Cu (Fm-3m), at 6 GPa; TPSS; calculated band gap: 0.00 eV; vs measured: Cu (Fm-3m) at ambient pressure: band gap 0 eV (a metal, no gap)
matlockite (lead chloride fluoride) (P4/nmm); DD-r2SCANH with spin-orbit coupling; calculated band gap: 5.04 eV; vs measured: band gap 5.2 eV (single crystal, reflection spectroscopy)
MgZnTe2 (R3m); HSE06@PBE; calculated band gap: 2.19 eV
trigonal NaGd₂AsS₂ (P-3m1); GGA-PBE; calculated band gap: 0.81 eV
trigonal Cd₂SeTe (P3m1); AM05; calculated band gap: 0.34 eV
ThTe3 (P21/m); optB88-vdW; calculated band gap: 0.38 eV
LiGaGe (P63mc); GGA-PBE; calculated band gap: 0.00 eV
pure-silica chabazite (silicon(IV) oxide) (R-3m); DD-RSH-CAM; calculated band gap: 12.06 eV; vs measured: SiO2 (phase not stated): band gap 8.8 eV